First-principles data

wurtzite BeO (space group P6_3mc)
functional: GGA-PBE
formation energy per atom: -2.73 eV/atom
experiment: formation enthalpy -609.4 kJ/mol (298 K)

tetragonal Al1 In2 N3 (space group I-4m2)
functional: GGA-PBEsol
mh* (harmonic average over directions): 0.182 m_0
G_VRH: 68.21 GPa
E_Hill: 178.6 GPa
elastic stiffness constant C11: 272.8 GPa
elastic stiffness constant C12: 64.50 GPa

Ag2CuIn (space group I-4m2)
functional: GGA-PBEsol
remark: doubtful
average electron speed at the Fermi level: 12.47 10⁵ m/s

Ba(SeH)I (space group Pnma)
functional: r2SCAN+rVV10
average volume per atom: 29.3 Å³ per atom

hcp Ga
functional: r²SCAN
magnetic moment: 0.00 Bohr magnetons per atom

monoclinic Pb3 Sn1 (space group C2/m)
functional: PET-OMAD-S (machine-learned potential)
remark: doubtful
softest optical mode frequency at q = 0 (negative if unstable): 21.11 cm^-1

tetragonal Au1 Rb1 S2 (space group P4/mbm)
functional: r²SCAN
ρ: 5.36 g/cc
cohesive energy Ec: 3.23 eV/atom

tetragonal Al1 As3 Ga2 (space group I-4m2), +0.75% [100] uniaxial strain
functional: PET-MAD-S 1.6 (machine-learned potential)
lattice thermal conductivity at 300 K, averaged over x, y and z: 32.06 W/mK
in-plane (⊥ c) lattice thermal conductivity at 300 K: 35.88 W/mK
c-axis lattice thermal conductivity at 300 K: 24.44 W/mK
mean phonon thermal conductivity κph at 300 K, excluding phonon-isotope scattering: 32.63 W/mK

CsYI3 (space group P63/mmc)
functional: r2SCAN+rVV10
average volume per atom: 43.7 Å³ per atom

RbSnF3 (space group R3m)
functional: r2SCAN+rVV10
magnetic moment: 0.00 Bohr magnetons per atom

orthorhombic SnS (space group Pnma)
functional: r²SCAN
me*: 0.23 m_0
experiment: electron mass 0.45 m_e (orthorhombic, density-of-states)

YMgPS (space group P3m1)
functional: G0W0@r2SCAN
minimum direct G0W0 band gap (r2SCAN starting point): 3.47 eV
minimum direct gap minus fundamental gap from G0W0 on top of r2SCAN: 0.87 eV

trigonal Li1 Mg2 Sn2 (space group P-3m1)
functional: r²SCAN
average volume per atom: 24.8 Å³ per atom

AgCuIn2 (space group Pmm2)
functional: MACE-MPA-0 (machine-learned potential)
bulk modulus K: 40 GPa

rock-salt MgO
functional: GGA-PBEsol
average volume per atom: 9.3 Å³ per atom
experiment: volume 9.34 Å³/atom (diffraction)

rhombohedral Cu1 Se3 Tl4 (space group R3m)
functional: GGA-PBEsol
formation energy per atom: -0.22 eV/atom